Computed values

When triclinic GaCu2BTe3Se (P1) is calculated with hybrid DFT (HSE06), the maximum phonon frequency at Γ (simulation cell) is 533.8 1/cm and the ΔH_mix relative to Cu2GaBSe4 (I-4) and Cu2GaBTe4 (I-4) is 13.49 meV atom⁻¹. When tetragonal CdPd3 (I4/mmm) is calculated with DFT (r2SCAN), the plasma frequency is 4.63 eV, the rms Fermi velocity ⟨v_F²⟩^(1/2) is 4.86 ×10⁵ m/s, the ρ0 × λ is 13.1 ×10⁻¹⁶ Ω m², the minimum plasma frequency is 4.26 eV, the maximum plasma frequency is 4.81 eV and the ρλ along the most favorable axis is 11.9 ×10⁻¹⁶ Ω m². We ran DFT (r2SCAN) on monoclinic RuNa7K8C16 (Pm) and found that its ρ is 2.15 g/cm^3, its energy above the convex hull of competing phases is 227 meV atom⁻¹ and its crystal binding energy relative to isolated atoms is 4.26 eV atom⁻¹. We ran DFT (r2SCAN) on orthorhombic PdAgTe2 (Pmma) and found that its L* is 84, its a* coordinate in CIELAB color space is -4, its b* (CIELAB color) is 13 and its chroma in the CIE L*a*b* colour space is 14. When monoclinic Ga3Ta2Ti4C3 (C2/c) is calculated with DFT (r2SCAN), the shear modulus is 126 GPa, the elastic modulus is 302 GPa, the transverse contraction ratio is 0.20, the ρ is 8.04 g/cm^3, the bulk modulus of elasticity is 166 GPa and the universal anisotropy index A^U is 0.06. We ran DFT (r2SCAN) on cubic Zr3PbBa4O12 (Im-3m) and found that its effective mass of electrons is 0.39 mₑ. When tetragonal VLaO4 (I41/a) (input structure in space group C2/c) is calculated with PET-OMAD-S (machine-learned potential), the lowest zone-centre optic mode frequency (negative when imaginary) is 56.04 1/cm. When tetragonal ZnCu2Br4 (P-42m) is calculated with revTPSS, the volume is 25 Å³/atom. When KSr3Br7 (Cmcm) is calculated with r²SCAN+rVV10, the electron density-of-states effective mass is 0.40 mₑ, the effective conduction band density of states (300 K) is 6.4e+18 cm⁻³, the energy offset of the second conduction band from the first is 0.84 eV, the effective hole mass is 1.4 mₑ, the effective hole mass for density of states calculations is 3.9 mₑ and the effective density of states in the valence band at room temperature is 1.9e+20 cm⁻³. When Sb on Cd2SeTe(110) is calculated with r²SCAN with HSE06 band edges (remark: this method failed a lab check: a barrier's change between two contacts on one III–V crystal; this method failed a lab check: a barrier's change between two nitrides or other such compounds on Si or Ge), the ΦBn is 0.12 eV and the ΦBp is 0.98 eV. When trigonal LuY2LaO6 (P3m1) (under biaxial strain of -1.5% in the (0001) plane, other dimensions fixed) is calculated with DFT (r2SCAN), the lowest zone-centre optic mode frequency (negative when imaginary) is 71.71 1/cm, the average electronic part of the relative permittivity is 4.274, the direction-averaged n(0) is 2.067 and the double refraction (ne − no) is -0.047. When tetragonal TaGaSr2O6 (I4/m) is calculated with DFT-PBEsol, the volume is 12 Å³/atom. As measured, TaGaSr2O6 (I4/m) has a volume of 12.27 Å³/atom (298 K, diffraction). When tetragonal HgGeSb2 (I-42d) is calculated with r²SCAN+rVV10 (remark: metallic, and in good metals electrons carry most of the heat), the B/G ratio is 2.14, the longitudinal elastic wave velocity (vl) is 3.44 km/s, the transverse elastic wave velocity vt is 1.84 km/s, the mean sound velocity vm is 2.06 km/s, the Debye temperature (ΘD) is 195 K and the minimum phonon thermal conductivity is 0.40 W/m·K. When O on N's site in C9H10N4S2 (P-1) (site 2i at 0.39 0.29 0.87) is calculated with r²SCAN+rVV10 with HSE06 band edges (remark: further charges may be stable), the 0–0 transition energy for electron capture starting from charge state +1 is 2.18 eV, the relaxation energy for electron capture in charge state +1 is 0.82 eV, the avg. phonon energy (e⁻ capture at q = +1) is 64 meV, the classical energy barrier to non-radiative electron capture by the defect in charge state +1 is 0.57 eV, the emission peak energy for radiative electron capture in charge state +1 is 1.36 eV and the PL FWHM (300 K, electron capture, initial charge +1) is 0.59 eV. We ran r²SCAN+D4 on monoclinic InTl2Cs3O6 (C2/m) and found that its low-frequency dielectric constant is 15. When cubic Mg3PCl3 (Pm-3m) is calculated with TASK, the calculated band-gap energy is 4.5 eV.